Calculated properties

DFT-r2SCAN run on Ni14AlSi (space group P4/mmm) finished: site moments (Al) = -0.04 μB
DFT-r2SCAN run on Ni4Pd3Pt2 (space group #12) finished: site moments (Pt) = 0.40 μB
DFT-r2SCAN run on ScHf2Co3 (space group #123) finished: site moments (Sc) = -0.27 μB, site moments (Hf) = -0.22 μB
r²SCAN+rVV10 run on C16H32CoN2O16P4 (space group #2) finished: site moments (Co) = 2.60 μB
DFT-r2SCAN run on GdRh2 (space group Fd-3m) finished: site moments (Gd) = 7.13 μB, site moments (Rh) = -0.15 μB
DFT-r2SCAN run on Ti4CoNi (space group #123) finished: site moments (Co) = 1.23 μB, site moments (Ni) = 0.08 μB
r²SCAN+U run on SrNi(SO4)2 (space group #148) finished: site moments (Ni) = 1.75 μB
DFT-r2SCAN run on CePdAs (space group #194) finished: site moments (Ce) = 1.01 μB, site moments (Pd) = -0.03 μB
DFT-r2SCAN run on Mn3Co20B6 (space group #225) finished: site moments (B) = -0.14 μB
r²SCAN+U run on SrCoPuO5 (space group #15) finished: site moments (Co) = 2.41 μB, site moments (Pu) = 2.22 μB
DFT-r2SCAN run on NiAs-type CrSe (space group #194) finished: site moments (Cr) = 3.71 μB, site moments (Se) = -0.10 μB [measured: ordered moment 2.9 μB (powder, for Cr, in the basal plane, neutron diffraction)]
DFT-r2SCAN run on PbTa3(PO4)6 (space group #146) finished: site moments (Pb) = 0.20 μB
DFT-r2SCAN run on Sc2CrAuC (space group P4/mmm) finished: site moments (Sc) = -0.04 μB, site moments (Cr) = 2.21 μB, site moments (C) = -0.17 μB
DFT-r2SCAN run on Co2Ni4Pd3 (space group C2/m) finished: site moments (Co) = 2.13 μB
r²SCAN+rVV10 run on LiMnIn4Se8 (space group #160) finished: site moments (Mn) = 3.97 μB
r²SCAN+U run on NaTlNpCl6 (space group P-31c) finished: site moments (Np) = 2.88 μB
DFT-r2SCAN run on V3FeRu4 (space group #166) finished: site moments (Fe) = 3.29 μB
r²SCAN+rVV10 run on Tl3Pu2HfS6 (space group #12) finished: site moments (Pu) = 4.93 μB, site moments (Hf) = 0.09 μB
DFT-r2SCAN run on Ba4GdPt3O12 (space group C2/m) finished: site moments (Gd) = 6.80 μB
DFT-r2SCAN run on Sr2AgF6 (space group #64) finished: site moments (Ag) = 0.58 μB
DFT-r2SCAN run on CoIr4Ga3 (space group #139) finished: site moments (Co) = 2.03 μB, site moments (Ir) = 0.14 μB
DFT-r2SCAN run on NpCr2Si2C (space group #123) finished: site moments (Np) = 3.34 μB, site moments (Cr) = 1.57 μB, site moments (Si) = -0.10 μB, site moments (C) = -0.23 μB
DFT-r2SCAN run on Y4NiTe (space group #62) finished: site moments (Ni) = 0.21 μB
r²SCAN+U run on AcNiReO6 (space group #149) finished: site moments (Ni) = 1.67 μB, site moments (O) = 0.04 μB
DFT-r2SCAN run on YMn2B2 (space group C2/c) finished: site moments (Y) = -0.04 μB, site moments (Mn) = 2.49 μB, site moments (B) = -0.10 μB
DFT-r2SCAN run on Sc2Co5NiB2 (space group #127) finished: site moments (Sc) = -0.15 μB, site moments (Ni) = 0.83 μB, site moments (B) = -0.06 μB
r²SCAN+U run on MnFe3Cr2(PO4)6 (space group #1) finished: site moments (Mn) = -3.28 μB
r²SCAN+rVV10 run on RbAgPuS3 (space group #11) finished: site moments (Ag) = -0.03 μB, site moments (Pu) = 4.06 μB
DFT-r2SCAN run on CoPt2 (space group #139) finished: site moments (Co) = 2.26 μB, site moments (Pt) = 0.31 μB
DFT-r2SCAN run on Zr4Mn7Ge6 (space group #229) finished: site moments (Zr) = -0.25 μB, site moments (Ge) = -0.05 μB
DFT-r2SCAN run on LaCe3Ac4N8 (space group #166) finished: site moments (Ce) = 0.54 μB
DFT-r2SCAN run on CoNi4Ir (space group #2) finished: site moments (Co) = 2.10 μB, site moments (Ir) = 0.80 μB